Computed values

Crystal & Space group & Case & Method & Volume [Å³ per atom] & experiment \\
\hline
MnGeI4 & C2/m, monoclinic & - & r²SCAN+rVV10 & 34.5 & - \\
full-Heusler TiCo2Sn & - & - & DFT-PBEsol & 13.5 & volume 14.02 Å³/atom (diffraction) \\
MnNi3Pt4 & Pmma, orthorhombic & - & DFT (r2SCAN) & 13.5 & - \\
MgTl2SiTe3Se & Cm, monoclinic & - & AM05 & 30.5 & - \\
Ag6IrF12 & R-3 & - & DFT (r2SCAN) & 14.9 & - \\
ZrNiPb & F-43m & - & DFT (r2SCAN) & 19.8 & - \\
Ir2NiGa & P4/mmm, tetragonal & - & DFT-PBEsol & 12.9 & - \\
Li2La3CmSb2O12 & P1 & - & DFT (r2SCAN) & 12.8 & - \\
Sr2YGaCr2O7 & Ima2, orthorhombic & - & r²SCAN+U & 13.3 & - \\
SrNi4Ga8 & I4/mmm, tetragonal & - & DFT (r2SCAN) & 14.6 & - \\
Li5AgH4At2 & C222, orthorhombic & - & hybrid DFT (HSE06) & 15.7 & - \\
Na19Sm13Bi8O40 & P1, triclinic & - & r²SCAN+rVV10 & 14.9 & - \\
Nb4N5 & I4/m, tetragonal & +1.6% (001) biaxial strain & DFT (r2SCAN) & 11.5 & unstrained Nb4N5 (I4/m): volume 11.28 Å³/atom (diffraction) \\
Rb2TiO3 & Cmcm, orthorhombic & - & DFT (r2SCAN) & 17.4 & - \\
HfZrAl2 & Amm2, orthorhombic & - & DFT (r2SCAN) & 19.2 & - \\
NaCoPuCl6 & P-31c & - & r²SCAN+U & 26.1 & - \\
Co(SCN)2 & C2/m & - & r²SCAN+U+rVV10 & 16.5 & volume 16.72 Å³/atom (300 K, diffraction) \\
Pm6WO12 & R-3, rhombohedral & - & DFT (r2SCAN) & 14.8 & - \\
Cd3MgS2Te2 & Pmm2, orthorhombic & +0.8% (100) biaxial strain & PET-OMat-S+D3(BJ) (machine-learned potential) & 29.2 & - \\
SnS2 & Fd-3m, cubic & - & hybrid DFT (HSE06) & 23.6 & - \\
Mg3NiO4 & Pm-3m, cubic & - & DFT (r2SCAN) & 9.2 & - \\
Ga2AlN3 & Cmc21, orthorhombic & - & r²SCAN+rVV10 & 11.0 & - \\
FrAlS2 & C2/c, monoclinic & - & DFT (r2SCAN) & 32.6 & - \\
RaZnOS & Cmcm, orthorhombic & - & DFT (r2SCAN) & 20.7 & - \\